{"compound": "In3BN3P", "space_group": "P3m1", "method": "r2SCAN+SOC", "cell volume per atom [Å³/atom]": 14.8}
{"compound": "MnCrN2", "space_group": "P4/mmm", "method": "r2SCAN meta-GGA", "cell volume per atom [Å³/atom]": 9.1}
{"compound": "LaPt2Cu", "space_group": "R-3m", "method": "r2SCAN meta-GGA", "cell volume per atom [Å³/atom]": 20.2}
{"compound": "Zr2CoPd", "space_group": "Amm2", "method": "r2SCAN meta-GGA", "cell volume per atom [Å³/atom]": 17.8}
{"compound": "In2HfO5", "space_group": "Pnma", "method": "HSE06 hybrid DFT", "cell volume per atom [Å³/atom]": 12.8}
{"compound": "Ta5V", "space_group": "Cmmm", "system": "+1.5% (010) biaxial strain", "method": "SevenNet-l3i5 (machine-learned potential)", "cell volume per atom [Å³/atom]": 17.7}
{"compound": "K3Ag2MnCl9", "space_group": "P-3m1", "method": "r2SCAN+U+rVV10", "cell volume per atom [Å³/atom]": 25.1}
{"compound": "BaMgCu2P2", "space_group": "P-3m1", "method": "DFT-LDA", "cell volume per atom [Å³/atom]": 17.7}
{"compound": "TlPdH2F8", "space_group": "P-1", "method": "r2SCAN+rVV10", "cell volume per atom [Å³/atom]": 11.2}
{"compound": "Cu3PSe4", "space_group": "Pmn21", "method": "r2SCAN meta-GGA", "cell volume per atom [Å³/atom]": 20.4, "expt.": "volume = 20.39 Å³/atom (diffraction)"}
{"compound": "Ba2Ge2BN", "space_group": "Imm2", "method": "r2SCAN meta-GGA", "cell volume per atom [Å³/atom]": 25.4}
{"compound": "Sr2CdO3", "space_group": "Immm", "method": "MACE-MPA-0 (machine-learned potential)", "cell volume per atom [Å³/atom]": 16.1}
{"compound": "SiSe2", "space_group": "P-3m1", "method": "rVV10", "cell volume per atom [Å³/atom]": 22.3, "expt.": "SiSe2 (Ibam): volume = 28.25 Å³/atom (diffraction)"}
{"compound": "CdHgZnS3", "space_group": "Imm2", "method": "Stillinger-Weber (force field)", "cell volume per atom [Å³/atom]": 23.1}
{"compound": "Y2(CO3)2(C2O4)·2H2O", "space_group": "Cmcm", "method": "r2SCAN+rVV10", "cell volume per atom [Å³/atom]": 12.5}
{"compound": "WIrCo2", "space_group": "Amm2", "method": "DFT (PBEsol)", "cell volume per atom [Å³/atom]": 12.4}
{"compound": "MgZnSeS", "space_group": "R3m", "method": "r2SCAN meta-GGA", "cell volume per atom [Å³/atom]": 22.8}
{"compound": "LiSb3O8", "space_group": "C2/m", "method": "r2SCAN meta-GGA", "cell volume per atom [Å³/atom]": 13.1, "expt.": "LiSb3O8 (P21/c): volume = 11.20 Å³/atom (diffraction)"}
{"compound": "CuCoZnGa", "space_group": "F-43m", "method": "MS-PBEl", "cell volume per atom [Å³/atom]": 12.5}
{"compound": "C12H9Br2NO2S", "space_group": "P-1", "method": "r2SCAN+rVV10", "cell volume per atom [Å³/atom]": 11.6}
{"compound": "HfZrW4", "space_group": "F-43m", "method": "r2SCAN meta-GGA", "cell volume per atom [Å³/atom]": 18.3}
{"compound": "VBe3", "space_group": "Pm-3m", "method": "r2SCAN meta-GGA", "cell volume per atom [Å³/atom]": 9.4}
{"compound": "GeSiC2", "space_group": "P-6m2", "system": "1.5 GPa", "method": "rev-vdW-DF2", "cell volume per atom [Å³/atom]": 14.3}
{"compound": "Na4CdTl3", "space_group": "P-4m2", "method": "r2SCAN meta-GGA", "cell volume per atom [Å³/atom]": 25.4}
{"compound": "Na2CdZrS4", "space_group": "P2/m", "method": "r2SCAN meta-GGA", "cell volume per atom [Å³/atom]": 21.0}
{"compound": "C24H10N2Na2O18Zn4", "space_group": "C2/m", "method": "r2SCAN+rVV10", "cell volume per atom [Å³/atom]": 10.8}
{"compound": "Ta2Al3Sn", "space_group": "Fmmm", "method": "OFR2", "cell volume per atom [Å³/atom]": 21.4}
{"compound": "Ti6Mn3Al2Tl", "space_group": "Cmmm", "method": "HISS+SOC", "cell volume per atom [Å³/atom]": 14.9}
{"compound": "Ca2Zn3", "space_group": "Immm", "method": "DFT-LDA", "cell volume per atom [Å³/atom]": 20.8}
{"compound": "LiLuSe2", "space_group": "R-3m", "method": "r2SCAN meta-GGA", "cell volume per atom [Å³/atom]": 22.2}
{"compound": "ZrO2", "space_group": "C2/m", "method": "SevenNet-0+D3(BJ) (machine-learned potential)", "cell volume per atom [Å³/atom]": 15.2, "expt.": "ZrO2 (P21/c): volume = 11.73 Å³/atom (298 K, diffraction)"}
{"compound": "KSc8Hf4C9Cl6", "space_group": "C2/m", "method": "r2SCAN meta-GGA", "cell volume per atom [Å³/atom]": 16.9}